{"formula": "Pd3InSnBi", "sg": "R3", "xc": "MACE-MPA-0 (machine-learned potential)", "heat of formation [eV per atom]": -0.3}
{"formula": "monoclinic AmRb₄O₄", "sg": "#12", "xc": "r2SCAN meta-GGA", "μ_Am [μ_B]": 4.64}
{"formula": "NiCuSn4", "sg": "P4/mmm", "xc": "r2SCAN meta-GGA", "resistivity–mean free path product along the worst axis [×10⁻¹⁶ Ω m²]": 12.6}
{"formula": "monoclinic InKRb₂Cl₄", "sg": "#10", "xc": "r2SCAN+rVV10", "Vzz at the K nucleus [×10²¹ V/m²]": 0.41, "(Vxx − Vyy)/Vzz at the K site": 0.04, "K quadrupolar coupling constant CQ (absolute value) [MHz]": 0.593, "frequency of the uppermost K NQR line [MHz]": 0.297, "Vzz at the In nucleus [×10²¹ V/m²]": 0.53, "(Vxx − Vyy)/Vzz at the In site": 0.96}
{"formula": "Ru3Ir2NiAl2", "case": "(110) film, about 8 Å thick (on the ordered crystal's own axes), with Ga for the outermost Al", "xc": "vdW-DF-cx", "workfunction [eV]": 5.2}
{"formula": "tetragonal AlAuTe₂", "sg": "#122", "xc": "HSE06 hybrid DFT", "calculated Eg (direct) [eV]": 1.16, "ρ_calc [g/cm^3]": 6.64, "energy relative to competing phases [meV per atom]": 27}
{"formula": "monoclinic W₂Ti₄C₃As₃", "sg": "#15", "xc": "r2SCAN meta-GGA", "NN W–C separation [Å]": 2.09, "NN Ti–C separation [Å]": 2.15, "NN Ti–As separation [Å]": 2.57}
{"formula": "alpha-Sn₂Pd", "xc": "DFT (PBEsol)", "heat of formation [eV per atom]": -0.4, "experiment": "formation enthalpy -0.518 eV per atom (at 300 K, by direct drop calorimetry)"}